First-principles data

Formula  Space group  Case  Theory  Result  measured
bismuth telluride  R-3c, #167  -  r2SCAN+rVV10  B0 42 GPa  Bi2Te3 (R-3m): bulk modulus 28.1 GPa (powder, equation-of-state fit below 3.2 GPa)
C3H4BrN3O3Pb  Pna21, #33  -  r2SCAN+rVV10  n(Pb 6s) per atom summed over filled states 1.9; band center ε_6s − E_VBM of occupied Pb states -5.44 eV; n(Pb 6p) per atom summed over filled states 1.0; band center ε_6p − E_VBM of occupied Pb states -2.99 eV; n(C 2p) per atom summed over filled states 2.1; band center ε_2p − E_VBM of occupied C states -5.98 eV  -
WRu  Pmma, #51  -  vdW-DF2  formation enthalpy 0.06 eV/atom  -
YSc2AgN  P4/mmm, #123  -  r²SCAN  imaginary part of the dielectric constant due to interband transitions at 0.5 eV 34; imaginary part of the dielectric constant due to interband transitions at 0.75 eV 21; imaginary part of the dielectric constant due to interband transitions at 1 eV 15; imaginary part of the dielectric constant due to interband transitions at 1.25 eV 15; imaginary part of the dielectric constant due to interband transitions at 1.5 eV 13; imaginary part of the dielectric constant due to interband transitions at 2 eV 12  -
YScMg6  P4/mmm  -  r²SCAN  DOS at EF 0.49 per eV per atom  -
InGaAl2Cl8  P-3m1, #164  -  r2SCAN+rVV10  energy spacing of the two uppermost valence bands 0.62 eV  -
HgZnSe2  I-42d, #122  -  HSE06  calculated density 6.750 g/cm^3; mean nearest-neighbour distance 2.524 Å; lattice parameter a 5.950 Å; unit-cell parameter c 11.79 Å; average nearest-neighbor distance around Hg (CN = 4) 2.668 Å  -
Ca2PdPt3Si4  P-4m2  -  r²SCAN  B0 135 GPa  -
SrCa2Ti2O7  I4/mmm, #139  -  r2SCAN shifted to the HSE06 gap  direct absorption onset at α = 1 μm⁻¹ 4.24 eV; calculated offset of the absorption onset above the band gap 0.89 eV; direct absorption onset at α = 10 μm⁻¹ 4.50 eV; α at 589 nm (direct transitions only) 0.00 per μm; ideal solar conversion efficiency of a 0.5 micron thick PV cell without phonon-assisted absorption 0.1 %  -
MoPt3  I4/mmm, #139  (100) facet, film thickness 5.8 Å  r²SCAN  mean nearest-neighbour distance 2.696 Å; film thickness measured between the outermost atomic centers 3.823 Å; minimum nearest-neighbour distance 2.684 Å  -
In3Al2N2P3  R3m, #160  +2.4% [1-100] uniaxial strain, lateral dimensions fixed  PET-OMAD-S (machine-learned potential)  softest optical mode frequency at q = 0 (negative if unstable) 38.69 cm-1  -
LuCrB4  Pbam, #55  -  r²SCAN  modulus of rigidity 218 GPa; elastic modulus 487 GPa; Poisson's ratio 0.12; calculated density 7.95 g/cm^3; B 211 GPa; elastic anisotropy index Aᵁ 0.07  -